Simulation summary

At the r2SCAN level, ZrTi4Ir (C2/m) shows a sizes of spin moments (with spin-orbit coupling, Ti) of 0.27 μB.
At the r²SCANh level, MgNiO₂ (R3̄m) shows a calculated least direct gap of 4.74 eV, a density of 5.24 g/cm³ and an energy above competing phases of 13 meV/atom.
At the r²SCAN+rVV10 level, BiCu(CO₃)₂ (P2₁2₁2₁) shows a density of 4.88 g/cm³, an energy above competing phases of 61 meV/atom and a cohesive energy of 5.18 eV/atom.
At the r2SCAN level, the 119Sn Mössbauer spectrum of Cs2CaSnF6 (Fm-3m) shows an isomer shift against CaSnO3 or SnO2 (Sn) of 4.53 mm/s and a quadrupole splitting (Sn) of 0.00 mm/s.
At the HSE06 level, SnGe4 (Imma) shows a formation energy of 0.05 eV/atom.
At the r²SCAN+rVV10 level, PrYCl3 (C2/m) (remark: 4f levels left out) shows an energy above hull of 4 meV/atom and a density of 4.08 g/cm³.
According to r²SCAN+rVV10, Zr3TaS8 (R-3m) has a states at the Fermi level per eV per atom of its element (Zr 4d) of 0.50, a states at the Fermi level per eV per atom of its element (Ta 5d) of 1.29 and a states at the Fermi level per eV per atom of its element (S 3p) of 0.11.
At the MS0 level, a freestanding sheet of Ni₅GaSe₂ (I4/mmm) (thickness 1 layer) shows a calculated band gap of 0.00 eV.
According to rVV10, MnIrO₄ (P2/m) ((100) plane strained biaxially by +2%, remaining dimensions unchanged) has a density of states within about 0.2 eV of the Fermi level of 0.468 states/eV per atom, a spin polarisation near the Fermi level of 47.26 %, a largest spin moment on one atom of 2.685 μB, an energy relative to the unstrained cell of 9.977 meV/atom and a mean in-plane stress, positive in tension of 6.689 GPa.
According to r2SCAN, Gd3MgAlS7 (P63) has a rms displacement along one axis at 0 K (Gd) of 0.036 Å, a rms displacement along one axis at 0 K (Mg) of 0.055 Å, a rms displacement along one axis at 0 K (Al) of 0.050 Å and a rms displacement along one axis at 0 K (S) of 0.051 Å.
At the r2SCAN level, Co₂NiPd₂Si₁₀ (Immm) shows a density of 5.371 g/cm³, a mean distance to the nearest neighbour of 2.324 Å, a lattice constant a of 3.835 Å, a lattice constant b of 5.640 Å, a lattice constant c of 19.16 Å and a mean distance from Ni to its 8 nearest neighbours of 2.339 Å.
At the PBEsol level, RhAl₂ (I4/mmm) shows a formation energy of -0.78 eV/atom.
According to r²SCAN+rVV10, Ac₂HgO₂S₂ (P3̄m1) has a mean electron effective mass of 0.50 m_e.
At the r2SCAN level, BaCaMg2Ag4 (R-3m) shows a field gradient Vzz (Ba) of -9.15 ×10²¹ V/m², a field gradient's asymmetry (Ba) of 0.00, a quadrupole coupling size (Ba) of 52.2 MHz, a highest NQR line (Ba) of 26.1 MHz, a field gradient Vzz (Ca) of -1.47 ×10²¹ V/m² and a field gradient's asymmetry (Ca) of 0.00.
According to r²SCAN+U, vanadyl selenite (P2₁/c) (at T = 300 K) has a lattice thermal conductivity (a) of 2.0 W/(m K), a lattice thermal conductivity (b) of 4.0 W/(m K) and a lattice thermal conductivity (c) of 4.9 W/(m K).
At the r²SCAN+rVV10 shifted to the HSE06 gap level, CsInSb (C2/m) shows a calculated onset above band gap of 0.27 eV, an onset of direct absorption at 10 per μm of 1.63 eV, a direct absorption at 589 nm of 23 per μm and an efficiency of an ideal solar cell 0.5 μm thick by direct absorption of 14.4 %.
At the r²SCAN+rVV10 level, Ba₄IrSe (C2/m) shows an interband ε2 (0.5 eV) of 24, an interband ε2 (0.75 eV) of 17, an interband ε2 (1 eV) of 10, an interband ε2 (1.25 eV) of 7.6, an interband ε2 (1.5 eV) of 4.2 and an interband ε2 (2 eV) of 4.6.
According to r2SCAN, TiAlN2 (Pmma) has a density of states within about 0.4 eV of the Fermi level of 0.409 states/eV per atom.
At the r2SCAN level, Pd₈TeSe₂ (C2/m) shows a resistivity times mean free path along worst axis of 31.8 ×10⁻¹⁶ Ω m².
At the vdW-DF2 level, alpha-strontium metasilicate (C2/c) shows a lattice constant a of 12.552 Å, a lattice constant b of 7.272 Å, a lattice constant c of 11.107 Å and a cell angle β of 111.48 degrees. In experiments on SrSiO3 (C2/c), a = 12.305, b = 7.129, c = 10.861 Å (single crystal, single-crystal diffraction, on the paper's own axes).
According to r2SCAN, LaRh₆GaGe₃ (P6̄m2) has a formation energy of -0.76 eV/atom.
At the r²SCAN+rVV10 level, Mn₂Ga₂Se₅ (P3̄m1) shows a vibrational free energy (50 K) of 26 meV/atom, a vibrational free energy (100 K) of 21 meV/atom, a vibrational free energy (200 K) of -1 meV/atom, a vibrational free energy (298 K) of -35 meV/atom, a vibrational free energy (600 K) of -182 meV/atom and a vibrational free energy (1000 K) of -437 meV/atom.
At the r2SCAN level, Ba₅In₄ (C2/m) shows a mean Bader basin volume (Ba) of 35.5 Å³ and a mean Bader basin volume (In) of 49.1 Å³.
At the HSE06+BSE level, yttrium orthotantalate (P2/c) (using the TiTaO₄ cell parameters) shows a binding energy of the lowest direct exciton of 0.848 eV and a refractive index at 589 nm with excitons of 2.222.
At the DD-RSH-CAM level, a Ga-on-Se antisite defect in calcium selenogallate (I422) (remark: further charges may be stable) shows a transition level above valence band (0/-1) of 2.13 eV and a transition level below conduction band (0/-1) of 0.99 eV.
According to r2SCAN, the (010) facet of CuGaTeS (Cc) (Ga-terminated, with TeS beneath, from the bulk band edges) has a surface electron affinity of 4.04 eV.
At the HSE06 level, omega-elemental iron shows a calculated band gap of 0.00 eV. In experiments on Fe (Im-3m), the band gap is 0 eV (a metal, no gap).
At the r2SCAN level, Ca3CoC4 (C2/m) shows a states at the Fermi level per eV per atom of its element (Ca 3d) of 0.15, a states at the Fermi level per eV per atom of its element (Co 3d) of 0.16 and a states at the Fermi level per eV per atom of its element (C 2p) of 0.13.
According to HSE06 + SOC, WAl₅ (P6₃22) has a undoped Seebeck coefficient with scattering by density of states (600 K) of 24 μV/K and a undoped Seebeck coefficient with scattering by density of states (900 K) of 28 μV/K.
According to r²SCAN+rVV10, KUH₂Br₈ (P1̄) has a formation energy of -1.14 eV/atom.
According to r2SCAN, Mg₂HfZr₃N₆ (C2/m) has a resistivity times mean free path along worst axis of 16.0 ×10⁻¹⁶ Ω m².
At the r²SCAN+rVV10 with HSE06 band edges level, Zn-site Pr in MgZnSe₂ (Pmn2₁) (at the allowed chemical potentials that minimize its formation energy) shows a formation energy with Fermi level at valence band top (charge +1) of -0.37 eV, a formation energy with Fermi level at valence band top (charge 0) of 2.54 eV and a formation energy with Fermi level at valence band top (charge -1) of 5.55 eV.